{"compound": "Ga2NV3", "space_group": "No. 213", "method": "r²SCAN+rVV10", "volume [Å³ per atom]": 11.7}
{"compound": "FeS4Ti2", "space_group": "No. 227", "method": "optB88-vdW", "volume [Å³ per atom]": 18.2}
{"compound": "GaIn8La2", "space_group": "No. 123", "method": "r²SCAN", "volume [Å³ per atom]": 26.7}
{"compound": "H6MgNa2Pd", "space_group": "No. 123", "method": "r²SCAN", "volume [Å³ per atom]": 10.2}
{"compound": "Cl8CsIn2Li", "space_group": "No. 148", "method": "r²SCAN+rVV10", "volume [Å³ per atom]": 27.3}
{"compound": "In2Se", "space_group": "No. 12", "method": "PET-OMat-S (machine-learned potential)", "volume [Å³ per atom]": 29.1}
{"compound": "Ta2W3", "space_group": "R-3m", "system": "-1.5% uniaxial strain along [0001]", "method": "MACE-MPA-0 (machine-learned potential)", "volume [Å³ per atom]": 16.8}
{"compound": "Li2Mg6Pd", "space_group": "P-3m1", "method": "r²SCAN", "volume [Å³ per atom]": 19.3}
{"compound": "RbK(OH)Br", "space_group": "P21/m", "method": "r²SCAN+rVV10", "volume [Å³ per atom]": 23.9}
{"compound": "ZrPdIn", "space_group": "P63/mmc", "method": "vdW-DF3-opt2", "volume [Å³ per atom]": 18.8}
{"compound": "N3Ru5W", "space_group": "No. 156", "method": "vdW-DF2", "volume [Å³ per atom]": 12.6}
{"compound": "C13H11N", "space_group": "P21", "method": "r²SCAN+rVV10", "volume [Å³ per atom]": 8.7}
{"compound": "Co2Ge2Mg", "space_group": "No. 139", "method": "r²SCAN", "volume [Å³ per atom]": 14.7}
{"compound": "BaPb2O3", "space_group": "C2/c", "system": "at 2 GPa", "method": "PET-OMAD-S (machine-learned potential)", "volume [Å³ per atom]": 20.3}
{"compound": "Ni3Sn", "space_group": "P63/mmc", "method": "PET-OMat-S (machine-learned potential)", "volume [Å³ per atom]": 12.9, "lab value": "volume 12.89 Å³/atom (diffraction)"}
{"compound": "Li3O4V", "space_group": "No. 31", "method": "r²SCAN+rVV10", "volume [Å³ per atom]": 10.3, "lab value": "volume 10.65 Å³/atom (diffraction)"}
{"compound": "TlAlPAs", "space_group": "P3m1", "method": "GGA-PBEsol", "volume [Å³ per atom]": 24.8}
{"compound": "CaNNbO2", "space_group": "No. 99", "method": "r²SCAN", "volume [Å³ per atom]": 13.7}
{"compound": "HfMgPt2Sb2", "space_group": "No. 122", "method": "r²SCAN", "volume [Å³ per atom]": 21.2}
{"compound": "MnSb2O4", "space_group": "P42/mbc", "method": "r²SCAN+U", "volume [Å³ per atom]": 16.5}
{"compound": "Al2As5Ga2In", "space_group": "No. 8", "method": "HISS", "volume [Å³ per atom]": 23.5}
{"compound": "AlTeZr3", "space_group": "No. 63", "method": "PET-OMAD-S (machine-learned potential)", "volume [Å³ per atom]": 23.7}
{"compound": "Al2La3O9Ti", "space_group": "No. 164", "method": "MACE-MPA-0 (machine-learned potential)", "volume [Å³ per atom]": 11.5}
{"compound": "ClCsF6", "space_group": "No. 148", "method": "optB88-vdW", "volume [Å³ per atom]": 16.7}